Calculations on LaZn3Si (I4mm) with HISS+SOC yield a volume per atom of 19 Å³/atom.

Calculations on BaMg3S4 (P6_3/mmc) with BEEF-vdW yield a volume per atom of 21 Å³/atom.

With r2SCAN, we obtain for Yb-124 (Ba2YbCu4O8) a volume per atom of 13 Å³/atom.

Calculations on BiAsSe3 (Pnma) with HSE06+D3 yield a volume per atom of 25 Å³/atom.

Calculations on EuIr2 (Fd-3m) with r2SCAN yield a volume per atom of 18 Å³/atom.

Calculations on NaTaO2 (P6_3/mmc) with LDA yield a volume per atom of 11 Å³/atom.

Calculations on ThPo2Br2 (C2/m) with r2SCAN+rVV10 yield a volume per atom of 36 Å³/atom.

Calculations on SrMnP2O7 (P2_1/c) with r2SCAN+U yield a volume per atom of 13 Å³/atom.

With PET-OMAD-S (machine-learned potential), we obtain for AgHg2GaSeS3 (Cm) a volume per atom of 24 Å³/atom.

With MACE-MPA-0 (machine-learned potential), we obtain for Mg3BN3 (P4/mmm) (-2% biaxial strain in the (001) plane) a volume per atom of 11 Å³/atom. In experiments on unstrained Mg3BN3 (P63/mmc), the volume is 12.46 Å³/atom (diffraction).

With HSE06, we obtain for In2Sn2O7 (C2/m) a volume per atom of 15 Å³/atom.

Calculations on AgAl(AsO4)F (Pnna) with r2SCAN+rVV10 yield a volume per atom of 13 Å³/atom.

Calculations on HfV2O6 (C2/m) with HSE06 yield a volume per atom of 14 Å³/atom.

With r2SCAN, we obtain for Na4Ca2GeSe2 (P-3m1) a volume per atom of 28 Å³/atom.

Calculations on Y10FeCd3 (P6_3/mmc) with r2SCAN yield a volume per atom of 28 Å³/atom.

With HSE06, we obtain for Hf2TiRh9 (P-3m1) a volume per atom of 15 Å³/atom.

Calculations on PdHF6 (C2/m) (+1.5% biaxial strain in the (001) plane) with r2SCAN+D3(BJ) (remark: doubtful) yield a volume per atom of 12 Å³/atom.

With r2SCAN+rVV10, we obtain for orthorhombic GeSe (+1.5% uniaxial strain along [010]) a volume per atom of 24 Å³/atom. In the lab, unstrained GeSe (Pnma) shows a volume of 22.91 Å³/atom (diffraction).

With EAM (force field), we obtain for Co3CuNi4 (Cm) (-3% biaxial strain in the (001) plane) a volume per atom of 11 Å³/atom.

Calculations on Si6CSn2Ge3 (C2) (-1.6% biaxial strain in the (001) plane) with HISS yield a volume per atom of 20 Å³/atom.

With PBEsol, we obtain for Ca3Al (P-6m2) a volume per atom of 34 Å³/atom.

With vdW-DF-cx, we obtain for TiMoS3Se (P3m1) (+2.25% uniaxial strain along [11-20]) a volume per atom of 19 Å³/atom.

With r2SCAN+rVV10, we obtain for RbAcGeSe4 (P2_1/m) a volume per atom of 31 Å³/atom.

With mBEEF, we obtain for Pt3Au2 (P-3m1) (+3% biaxial strain in the (11-20) plane) a volume per atom of 16 Å³/atom.